DFT results

formula; space group; case; theory; remark; result; observed
SrZn2O3; P2_12_12_1; temperature: 300; Boltzmann equation in PET-MAD, on a structure that the potential relaxed and DFT didn't; -; "orientationally averaged κ_ph at room temperature from the BTE with MLIP force constants 1.58 W m⁻¹ K⁻¹; highest principal lattice thermal conductivity at room temperature from the Peierls–Boltzmann equation with a machine-learned force field 2.20 W m⁻¹ K⁻¹; min. principal κ_L (300 K, BTE, MLIP) 1.27 W m⁻¹ K⁻¹; lattice thermal conductivity anisotropy ratio κ_max/κ_min at room temperature (BTE, machine-learned potential) 1.74; isotropic average of κ_l at room temperature in the absence of isotopic disorder (MLFF-based Boltzmann transport calculation) 1.59 W m⁻¹ K⁻¹; phonon ⟨Γ/ω⟩ at room temperature (MLIP, BTE) 4.90 %"; -
BaSrAu2In2; P-3m1; -; r²SCAN; -; ρλ figure of merit along the worst transport axis 21.5 ×10⁻¹⁶ Ω m²; -
LiBO2; I-42d; O vacancy; DD-RSH-CAM; further charges may be stable; "(2+/0) defect level above the top of the valence band 6.09 eV; (2+/0) defect level below the bottom of the conduction band 5.60 eV"; -
Na2HgSiS3Se; Cm; on the lattice of Ag2HgSiS3Se; HSE; -; lowest zone-center optical phonon frequency (negative if imaginary) 24.45 1/cm; -
ZnGa2GeN4; I-42m; Ge vacancy; r2SCAN with HSE06 band edges; further charges may be stable; emission linewidth at room temperature for hole capture by the 0 charge state 0.49 eV; -
Ca2RuBiO6; Fm-3m; -; MACE-MPA-0 (machine-learned potential); -; lowest zone-center optical phonon frequency (negative if imaginary) -247.7 1/cm; -
a-O0.6667Hf0.1667Si0.1667; -; Sr at the Hf position (Sr_Hf), mean over sites; HSE; "this method missed its lab check; a learned potential made the glass"; "vertical charge transition level above the VBM, charge -1 to -2 3.32 eV; E_CBM − ε_vert(-1→-2) 2.61 eV"; -
CsPbVI6; P1; -; r2SCAN+U+rVV10 shifted to the HSE06 gap; -; "static refractive index n(0) 2.27; high-frequency dielectric constant 5.16; refractive index n (λ = 589 nm) 2.31; Δn(λ → ∞) 0.127; birefringence Δn at 589 nm 0.330; direct absorption onset at α = 1 μm⁻¹ 1.81 eV"; -
Ca2ScRh4Sb3; P-4m2; -; r²SCAN; -; "unscreened intraband plasma energy 2.71 eV; energy of the lowest-lying plasmon 14.36 eV; solar energy absorption of an opaque layer 49 %; visible transmittance T_vis at a film thickness of 10 nm 33 %; width of the hyperbolic frequency range 0.00 eV; mean interband ε″ (800–2500 nm) 30"; -
MgRhCuAu; Pmmm; -; r²SCAN; -; "unscreened intraband plasma energy 5.46 eV; lowest bare plasma energy over all polarisations 5.06 eV; LSPR quality factor −ε′/ε″ (λ = 633 nm) 0.30; solar energy absorption of an opaque layer 38 %; visible transmittance T_vis at a film thickness of 10 nm 27 %; width of the hyperbolic frequency range 0.00 eV"; -
Ti6CON; P42nm; -; r²SCAN; -; ρλ figure of merit along the worst transport axis 25.3 ×10⁻¹⁶ Ω m²; -
ferroelectric orthorhombic hafnium(IV) oxide; -; -; PBEsol0; -; average volume per atom 10.9 Å³/atom; HfO2 (P21/c): volume 11.53 Å³/atom (diffraction)
cubic SrTl(111)/cubic LaB6(111) stack; -; -; r2SCAN+rVV10; -; "work of separation 1.46 J m-2; shortest distance across the interface 2.52 Å; interfacial contact potential -0.434 eV"; -
TaNb12Ir3; Pmmm; -; r²SCAN; -; "nearest-neighbour Nb–Nb distance 2.51 Å; nearest-neighbour bond length d(Nb–Ir) 2.87 Å; nearest-neighbour bond length d(Ta–Nb) 2.90 Å"; -
Ca4As2Te; Fd-3m; -; r2SCAN+rVV10; -; "electron DOS mass m_de 0.51 m0; electron effective density of states (Nc) at room temperature 9.2e+18 cm⁻³; energy separation between the two lowest conduction bands 0.83 eV; hole effective mass 2.3 m0; density-of-states mass m_d* for holes 8.5 m0; effective valence band density of states (300 K) 6.2e+20 cm⁻³"; -
Ta4InGeC2; P-6m2; -; r²SCAN; -; "real part of the dielectric function at 633 nm 3.1; optical dielectric constant (imaginary part, 633 nm) 17"; -